First-principles data

| Crystal | Symmetry | Case | experimental value | Functional | Average volume per atom [Å3/atom] |
|---|---|---|---|---|---|
| mercury selenide | P3221, #154 | - | HgSe (F-43m): volume = 28.07 Å³/atom (diffraction) | SevenNet-l3i5 (machine-learned potential) | 29.0 |
| CeVO4Cl | C2/m | - | - | DFT (r2SCAN) | 16.6 |
| Cu2ZnGeTe4 | I-4, #82 | -1.5% (001) biaxial strain | - | optPBE-vdW | 28.2 |
| La3Au3Bi4 | I-43d, #220 | - | - | hybrid DFT (HSE06) | 27.8 |
| antimony(III) oxyfluoride | Pna21, #33 | - | SbOF (Pnma): volume = 16.62 Å³/atom (diffraction) | r²SCAN+D3(BJ) | 16.9 |
| InGaAl2N4 | I-42m | +1.2% biaxial strain in the (001) plane | - | PET-OMat-S (machine-learned potential) | 12.2 |
| clinopyroxene NaGe2VO6 | - | - | volume = 11.60 Å³/atom (diffraction) | r²SCAN+U | 11.6 |
| Li2MgY3S6 | C2/m, #12 | - | - | r²SCAN+SOC | 19.9 |
| Li3Cr2HfS6 | C2/m, #12 | - | - | DFT (r2SCAN) | 16.8 |
| H-type La2Si2O7 | P-1 | +0.8% uniaxial strain along [010] | unstrained La2Si2O7 (P-1): volume = 13.17 Å³/atom (diffraction) | DFT (r2SCAN) | 13.3 |
| GaAlB2Sb4 | Pmm2, #25 | - | - | DFT (r2SCAN) | 23.4 |
| UPTe | I4/mmm | - | volume = 23.85 Å³/atom (diffraction) | DFT (LDA) | 21.7 |
| CsYHgSe3 | Cmcm | - | volume = 30.65 Å³/atom (153 K, diffraction) | r²SCAN+rVV10 | 30.9 |
| C7H7BN2O | P21/c, #14 | - | - | r²SCAN+rVV10 | 9.0 |
| EuCd11 | I41/amd, #141 | - | - | DFT (r2SCAN) | 22.8 |
| Ga3B3As4Sb2 | P3m1 | - | - | DFT (r2SCAN) | 19.9 |